{"compound": "Ag1 Ba1 Sn1", "space_group": "P-6m2", "method": "r2SCAN", "remark": "without LO-TO splitting", "ω_max(Γ) [cm^-1]": 128}
{"compound": "Au1 Sr2", "space_group": "I4/mmm", "method": "HSE06", "remark": "without LO-TO splitting", "ω_max(Γ) [cm^-1]": 124}
{"compound": "double perovskite Ba2CoMoO6", "method": "r²SCAN+U", "remark": "without LO-TO splitting", "ω_max(Γ) [cm^-1]": 773}
{"compound": "C4 Pb1 Si4 Sn1", "space_group": "P3m1", "system": "same cell size and shape as GeSi4C4Sn", "method": "PBEsol", "remark": "without LO-TO splitting", "ω_max(Γ) [cm^-1]": 915}
{"compound": "Hf2 Pd1 Si2", "space_group": "Immm", "method": "r2SCAN", "remark": "without LO-TO splitting", "ω_max(Γ) [cm^-1]": 461}
{"compound": "Hf2 Pt1 S3 Se3", "space_group": "P3m1", "method": "r²SCAN+rVV10", "remark": "without LO-TO splitting", "ω_max(Γ) [cm^-1]": 330}
{"compound": "C1 Li1 N1", "space_group": "Pnma", "method": "PET-MAD-S 1.6 (machine-learned potential)", "remark": "doubtful: it relaxed to a cell whose proportions differ from the given one's by over 8%; without LO-TO splitting", "ω_max(Γ) [cm^-1]": 2135}
{"compound": "Ag1 Au1 Pb4", "space_group": "P4/mmm", "method": "PET-OMAD-S (machine-learned potential)", "remark": "without LO-TO splitting", "ω_max(Γ) [cm^-1]": 105}
{"compound": "As1 Zr2", "space_group": "I4/mmm", "system": "-2% uniaxial strain parallel to [001]", "method": "PET-OMAD-S (machine-learned potential)", "remark": "without LO-TO splitting", "ω_max(Γ) [cm^-1]": 277}
{"compound": "Co1 F6 Mn1 Ni1", "space_group": "P42nm", "method": "r²SCAN+U", "remark": "without LO-TO splitting", "ω_max(Γ) [cm^-1]": 510}
{"compound": "SrCuAsF", "space_group": "P4/nmm", "system": "+3.38% shear strain between [100] and [001]", "method": "SevenNet-0 (machine-learned potential)", "remark": "without LO-TO splitting", "ω_max(Γ) [cm^-1]": 280}
{"compound": "Ag2 Ge1 Mg1 Se4", "space_group": "I-42m", "method": "LDA", "remark": "without LO-TO splitting", "ω_max(Γ) [cm^-1]": 288}
{"compound": "H4 Mg1 N12 P6", "space_group": "Cmce", "method": "r2SCAN", "remark": "without LO-TO splitting", "ω_max(Γ) [cm^-1]": 3389}
{"compound": "C6 Si3 Ta2 Ti1", "space_group": "P3m1", "method": "r2SCAN", "remark": "without LO-TO splitting", "ω_max(Γ) [cm^-1]": 786}
{"compound": "Cd2 Sn2 Sr3", "space_group": "Immm", "method": "PET-MAD-S 1.6 (machine-learned potential)", "remark": "without LO-TO splitting", "ω_max(Γ) [cm^-1]": 162}
{"compound": "Ba2YNbO6", "space_group": "Fm-3m", "system": "+0.5% uniaxial strain along [111]", "method": "PBEsol", "remark": "without LO-TO splitting", "ω_max(Γ) [cm^-1]": 803, "expt.": "unstrained Ba2YNbO6 (Fm-3m): highest zone-centre phonon = 806 cm⁻¹ (powder, Raman)"}